Computed values

rhombohedral Mn2Co4Pd (space group R3m) | DFT-PBEsol | net spin moment: 0.96 μB per atom
monoclinic Cu2HgGeTeSe3 (space group Cm) | r²SCAN + spin-orbit coupling (remark: The undoped crystal's own electrons and holes change the coefficient by 10 μV/K or more up to 10¹⁹ per cm³ at 300 K, up to 10²⁰ at 600 K and up to 10²⁰ at 900 K, and the second set's often at heavier doping and lower temperature too. Those values, of which some even have their sign reversed, hang on the overlap, and on giving electrons and holes the same relaxation time. r2SCAN can close a real gap. HSE06 gives these bands a gap of 0.38 eV) | intrinsic conductivity per relaxation time σ/τ at room temperature along the least conductive axis: 1.2 ×10¹⁸ per Ω m s | intrinsic conductivity per relaxation time σ/τ at 600 K along the least conductive axis: 3.0 ×10¹⁸ per Ω m s | intrinsic conductivity per relaxation time σ/τ at 900 K along the least conductive axis: 5.6 ×10¹⁸ per Ω m s
hexagonal ordered Ge0.5Si0.5 (space group P-6m2), carriers: holes | PBEsol, with HSE06's band energies | acoustic-phonon share of the inverse hole mobility 1/μ_h (nearest 5%): 30 % | density of states effective mass m*_d of holes from HSE06 bands: 0.28 m0
orthorhombic PbZrO3 (lead zirconate) (space group Amm2), [100], [010] shear strain component = +1.5% | DFT-PBEsol | electron effective mass: 0.34 m0
orthorhombic La3ScGa2 (space group Ibam) | DFT-r2SCAN | elastic constant C11: 75.8 GPa | elastic constant C12: 35.0 GPa | elastic constant C13: 16.1 GPa | elastic constant C22: 77.4 GPa | elastic constant C23: 37.5 GPa | elastic constant C33: 88.7 GPa
wurtzite-derived beryllium silicon nitride, Si_i, Δμ at the growth limit of lowest defect ΔH_f | r²SCAN with HSE06 band edges (remark: further charges may be stable) | defect formation energy at the valence band maximum (q = 0): 11.58 eV | defect formation energy at the valence band maximum (q = -1): 16.94 eV
triclinic C15H10Br2N2O2 (space group P-1) | r²SCAN+rVV10 | electron effective mass: 15.00 m0
monoclinic Y2NiCoO6 (space group P2_1/c), 300 K | r²SCAN+U | upper cut-off frequency enclosing 50% of the integrated spectral thermal conductivity κ(ω): 79 1/cm | upper cut-off frequency enclosing 90% of the integrated spectral thermal conductivity κ(ω): 219 1/cm
M-type yttrium tantalate, mobile electrons | HSE06 + spin-orbit coupling | maximum PF/τ at room temperature: 15 ×10¹⁰ W/(m K² s) | maximum PF/τ at 600 K: 31 ×10¹⁰ W/(m K² s) | maximum PF/τ at 900 K: 38 ×10¹⁰ W/(m K² s)
triclinic CoOs(NH3)6(SCN)6 (space group P-1) | r²SCAN+rVV10 | E_coh with spin-orbit coupling: 4.18 eV atom⁻¹
amorphous Ta2O5-ZrO2-Y2O3-Sc2O3 (28.1 mol% Ta2O5, 15.6 mol% Y2O3 and 12.5 mol% Sc2O3, balance ZrO2) | r²SCAN+rVV10 (remark: a learned potential made the glass) | Born effective charge averaged over O atoms: -2.49 e | Born effective charge averaged over Sc atoms: 3.90 e | Born effective charge averaged over Ta atoms: 5.88 e | Born effective charge averaged over Y atoms: 4.00 e | Born effective charge averaged over Zr atoms: 5.13 e
Pnma Co2Si(100) on Fm-3m CaF2(111) | r²SCAN+rVV10 with HSE06 band edges (remark: this method failed a lab check: a barrier's change between two metals on one substrate) | Schottky barrier height for electrons: 3.20 eV | Schottky barrier height for holes: 6.29 eV
tetragonal ScIr4Al3 (space group P4/mmm) | DFT-r2SCAN | DOS(E_F) (with SOC): 0.17 per eV per atom | E_coh with spin-orbit coupling: 6.08 eV atom⁻¹
tetragonal CdS (cadmium sulfide) (space group P4_2/mnm), [110] axis strained by -3.6%, remaining dimensions unchanged | DFT-PBEsol | strain energy: 7.624 meV/atom | uniaxial tensile stress (negative in compression): -2.628 GPa
cubic Na2MoO4 (sodium molybdate) (space group Fd-3m) | DFT-r2SCAN | c_V(298 K): 0.660 J g⁻¹ K⁻¹
monoclinic Lu2Zr2O7 (space group C2/m) | an estimate of Ce³⁺'s light (PBEsol ΔSCF and a learned potential's force constants, scaled to measurement) | est. Ce(III) 5d-to-4f transition energy in emission: 3.12 eV